Simulation summary

## copper aluminum telluride in I-42d
HSE results
calculated energy gap: 2.22 eV
experimental value: band gap = 2.06 eV (chalcopyrite, 300 K)

## Ba4SnS5 in I4
r2SCAN+rVV10 results
remark: has imaginary modes; without LO-TO splitting
top zone-centre optical mode: 243 cm-1

## Cs2AmF8 in I4/mmm
r²SCAN results
distance to the convex hull: 29 meV/atom
E_coh per atom: 3.80 eV per atom
crystallographic density Dx: 3.97 g/cm3
ΔEf with SOC: -2.906 eV per atom

## silver thioarsenate in Pmn21, holes
r2SCAN with spin–orbit coupling results
remark: The undoped crystal's own electrons and holes change the coefficient by 10 μV/K or more up to 10¹⁹ per cm³ at 900 K, and the second set's often at heavier doping and lower temperature too. Those values hang on the gap, and on giving electrons and holes the same relaxation time. r2SCAN usually makes a gap too narrow. HSE06 gives these bands a gap of 1.56 eV
Seebeck coefficient at 300 K and a carrier concentration of 1e+18 cm⁻³: 583 μV K⁻¹
Seebeck coefficient at 300 K and a carrier concentration of 1e+19 cm⁻³: 386 μV K⁻¹
Seebeck coefficient at 300 K and a carrier concentration of 1e+20 cm⁻³: 202 μV K⁻¹
Seebeck coefficient at 300 K and a carrier concentration of 1e+21 cm⁻³: 72 μV K⁻¹

## calcium nitride chloride in R-3m
r²SCAN results
one-dimensional rms displacement of Ca atoms at 0 K: 0.048 Å
one-dimensional rms displacement of N atoms at 0 K: 0.060 Å
one-dimensional rms displacement of Cl atoms at 0 K: 0.056 Å

## Ba3RuNb4O15 in P4/mbm, double counting: following, bands: pbesol, kelvin: 600
PBEsol+DMFT at 600 K, paramagnetic results
DMFT-calculated electronic gap of the paramagnet: 0.0 eV
largest long-lived local moment of the paramagnet along a single axis from dynamical mean-field theory: 1.32 Bohr magnetons
largest equal-time local moment along one axis in DMFT: 1.87 Bohr magnetons

## RbKAuSb in Amm2, Si substituting for Sb (10-fold site), 1 in 8
HSE12 results
calculated HOMO-LUMO gap: 0.938 eV
net spin magnetic moment per cell: 1 Bohr magnetons
maximum local spin moment: 0.214 Bohr magnetons

## Ba2CuF6 in Cmce
r²SCAN results
average Bader volume of Ba: 23.1 Å3
average Bader volume of Cu: 9.0 Å3
average Bader volume of F: 13.5 Å3

## MgCdSeS in Pna21
a hybrid's calculation of manganese's light (HSE06 ΔSCF on r2SCAN+U's structure, scaled to measurement) results
Mn²⁺ emission energy: 2.189 eV

## Cs3KAg2Sb2 in Pm
r2SCAN+rVV10 shifted to the HSE06 gap results
long-wavelength refractive index: 2.61
ion-clamped dielectric constant: 6.81
optical constant n at 589 nm: 3.30
birefringence in the long-wavelength limit: 0.364
double refraction for 589 nm light: 0.786
E_onset (direct absorption, α = 1/μm): 1.87 eV

## NiMnSb (111) [F-43m] on a Co (0001) [P63/mmc] substrate
r2SCAN+rVV10 results
ideal work of separation: 3.40 J/m2
minimum interfacial distance: 2.49 Å
work function of NiMnSb minus that of Co: -1.72 eV

## C24H22ClNO3 in P1
HSE results
calculated smallest valence-to-conduction band separation at the same k-point: 3.60 eV
bandgap calculated with spin–orbit coupling (SOC): 3.57 eV

## BaMg2Zn2Ge2 in R-3m
r²SCAN results
unscreened intraband plasma energy: 3.62 eV
smallest eigenvalue of the unscreened plasma frequency tensor: 2.68 eV
energy of the lowest plasmon mode: 11.55 eV
threshold photon energy ħω_ib for interband absorption: 0.43 eV
percentage of solar radiation absorbed by an opaque slab: 48 %
fraction of daylight transmitted by a 10-nm-thick film: 20 %

## Mn2Co3Ga in Cmmm
PET-OMat-S (machine-learned potential) results
enthalpy of formation: -0.16 eV per atom

## RbK2CoO4 in I-42m
r2SCAN+U results
net magnetic moment μ: 0.00 μB/atom

## hexagonal sodium bismuthide in P63/mmc, holes
r2SCAN with spin–orbit coupling results
remark: The undoped crystal's own electrons and holes change the coefficient by 10 μV/K or more up to 10¹⁹ per cm³ at 300 K, up to 10²⁰ at 600 K and up to 10²⁰ at 900 K, and the second set's often at heavier doping and lower temperature too. Those values, of which some even have their sign reversed, hang on the gap, and on giving electrons and holes the same relaxation time. r2SCAN can close a real gap
(S²σ/τ)_max at T = 300 K subject to abs(S) ≥ 100 μV/K: 4.0 ×10¹⁰ W/(m K² s)

## Ca2Cu7Zn3 in P2/m
r²SCAN results
reflectivity (450 nm): 57 %
reflectivity (550 nm): 75 %
reflectivity (633 nm): 83 %
reflectivity (650 nm): 84 %

## KSrMnBr5 in C2/c
r2SCAN+U+rVV10 shifted to the HSE06 gap results
E_onset (direct absorption, α = 1/μm): 5.08 eV
calculated offset of the absorption onset above the band gap: 0.11 eV
E_onset (direct absorption, α = 10/μm): 5.87 eV
direct contribution to the absorption coefficient at 589 nm: 0.00 per μm
maximum theoretical PV efficiency for a 0.5-micrometer-thick absorber (direct absorption only): 0.0 %

## gadolinium pyrosilicate in P41212
r²SCAN results
Gd-projected mean phonon frequency: 142 cm-1
Si-projected mean phonon frequency: 580 cm-1
O-projected mean phonon frequency: 481 cm-1

## Y6RuCl10 in P-1
r2SCAN+rVV10 results
main component Vzz of the EFG tensor at Ru: -22.2 ×10²¹ V/m²
asymmetry parameter η of the Ru EFG tensor: 0.15
magnitude of e²qQ/h at the Ru site: 247 MHz
position of the highest-frequency peak in the ruthenium NQR spectrum: 73.7 MHz

## CsCeSeS in P-6m2
r2SCAN+rVV10 results
me* (∥ ab): 1.5 m_0
me* along c: 1.1 m_0

## Ba7SrTi8O24 in I4mm, electrons in the conduction band
HSE06 with spin–orbit coupling results
Seebeck coefficient at 300 K and a carrier concentration of 1e+18 cm⁻³: -518 μV K⁻¹
Seebeck coefficient at 300 K and a carrier concentration of 1e+19 cm⁻³: -322 μV K⁻¹
Seebeck coefficient at 300 K and a carrier concentration of 1e+20 cm⁻³: -146 μV K⁻¹
Seebeck coefficient at 300 K and a carrier concentration of 1e+21 cm⁻³: -34 μV K⁻¹

## Ba3Se2S(01-12) surface in P-3m1
r2SCAN+rVV10 results
valence band maximum below the vacuum level: 4.42 eV

## PbFI on WSe2
r2SCAN+rVV10 results
Eb: 12.84 meV Å⁻²
van der Waals gap: 3.689 Å
interface dipole Δ: -0.074 eV